{"formula": "Rb3Sb5O14 (Pbam, 88 atoms per cell, diffraction)", "source": "lab-measured", "volume of the unit cell [Å³]": 1290}
{"formula": "SrBe2N2 (I4/mcm, 20 atoms per cell, diffraction)", "source": "lab-measured", "volume of the unit cell [Å³]": 238.6}
{"formula": "YVO4 (I41/amd, 24 atoms per cell, diffraction)", "source": "lab-measured", "volume of the unit cell [Å³]": 318.8}
{"formula": "TmSb (NaCl type, Fm-3m, Z = 4)", "source": "lab-measured", "volume of the unit cell [Å³]": 225.5}
{"formula": "Cs3Cu2Bi5S10 (Pnnm, 40 atoms per cell, diffraction)", "source": "lab-measured", "volume of the unit cell [Å³]": 1109}
{"formula": "Cs2HgSb4S8 (P-1, 30 atoms per cell, 296 K, diffraction)", "source": "lab-measured", "volume of the unit cell [Å³]": 901.4}
{"formula": "Hf2In5 (P4/mbm, 14 atoms per cell, single crystal, single-crystal X-ray diffraction)", "source": "lab-measured", "volume of the unit cell [Å³]": 321}
{"formula": "H6C2O (Pc, Z = 4, 87 K, diffraction)", "source": "lab-measured", "volume of the unit cell [Å³]": 298.6}
{"formula": "H4CSN2 (Pnma, Z = 4, diffraction)", "source": "lab-measured", "volume of the unit cell [Å³]": 360.7}
{"formula": "H6C4SN2O4 (P212121, 68 atoms per cell, 293 K, diffraction)", "source": "lab-measured", "volume of the unit cell [Å³]": 678.9}
{"formula": "ZrFe2 (Fd-3m, Z = 8)", "source": "lab-measured", "volume of the unit cell [Å³]": 354}
{"formula": "Cs3Cu20Te13 (Fm-3, 144 atoms per cell, 293 K, diffraction)", "source": "lab-measured", "volume of the unit cell [Å³]": 3213}
{"formula": "NdH6C3O9 (P-1, Z = 2, 293 K, diffraction)", "source": "lab-measured", "volume of the unit cell [Å³]": 394.2}
{"formula": "HfPtSi (Pnma, 12 atoms per cell, powder XRD)", "source": "lab-measured", "volume of the unit cell [Å³]": 190.9}
{"formula": "CdH7C3NO6 (Pna21, Z = 4, 293 K, diffraction)", "source": "lab-measured", "volume of the unit cell [Å³]": 718.6}
{"formula": "Cs2NaCrF6 (cubic elpasolite, Fm-3m, 40 atoms per cell, high-pressure form)", "source": "lab-measured", "volume of the unit cell [Å³]": 659.9}
{"formula": "AgO (I41/a, 32 atoms per cell, diffraction)", "source": "lab-measured", "volume of the unit cell [Å³]": 425.9}
{"formula": "Nb3Al2N (β-Mn type (A13), P4132, 24 atoms per cell, approximate value, nonstoichiometric nitride)", "source": "lab-measured", "volume of the unit cell [Å³]": 347.6}
{"formula": "Mn7SiO12 (braunite, I41/acd, Z = 8, single crystal, X-ray diffraction)", "source": "lab-measured", "volume of the unit cell [Å³]": 1664}
{"formula": "ScPO4 (zircon, I41/amd, Z = 4)", "source": "lab-measured", "volume of the unit cell [Å³]": 250.3}
{"formula": "C7H7NO6Sr (P-1, Z = 2, 293 K, diffraction)", "source": "lab-measured", "volume of the unit cell [Å³]": 459.5}
{"formula": "GdCo2 (MgCu2 type, Fd-3m, 24 atoms per cell, X-ray diffraction)", "source": "lab-measured", "volume of the unit cell [Å³]": 382.3}
{"formula": "CuSO4 (Pnma, 24 atoms per cell, crystal structure refinement)", "source": "lab-measured", "volume of the unit cell [Å³]": 272.7}
{"formula": "TiN (Fm-3m, 8 atoms per cell, diffraction)", "source": "lab-measured", "volume of the unit cell [Å³]": 75.42}
{"formula": "BaHo2PdO5 (P4/mbm, Z = 2, diffraction)", "source": "lab-measured", "volume of the unit cell [Å³]": 249.1}
{"formula": "Na2Ga6Te10 (filled beta-Mn type, Na2Ga6Te10 type, R32, hexagonal axes, 108 atoms per cell, 295 K, hexagonal setting, powder XRD Rietveld refinement)", "source": "lab-measured", "volume of the unit cell [Å³]": 3292}
{"formula": "Gd(OH)3 (hexagonal, P63/m, 14 atoms per cell)", "source": "lab-measured", "volume of the unit cell [Å³]": 126}
{"formula": "LiUF5 (I41/a, Z = 16, diffraction)", "source": "lab-measured", "volume of the unit cell [Å³]": 1450}
{"formula": "SrIn2O4 (Pnma, Z = 4, diffraction)", "source": "lab-measured", "volume of the unit cell [Å³]": 366.7}
{"formula": "HoBRh3 (Pm-3m, 5 atoms per cell, diffraction)", "source": "lab-measured", "volume of the unit cell [Å³]": 71.99}
{"formula": "NdPS4 (I41/acd, 96 atoms per cell, diffraction)", "source": "lab-measured", "volume of the unit cell [Å³]": 2263}
{"formula": "FeSi2 (tetragonal, P4/mmm, Z = 1)", "source": "lab-measured", "volume of the unit cell [Å³]": 37.02}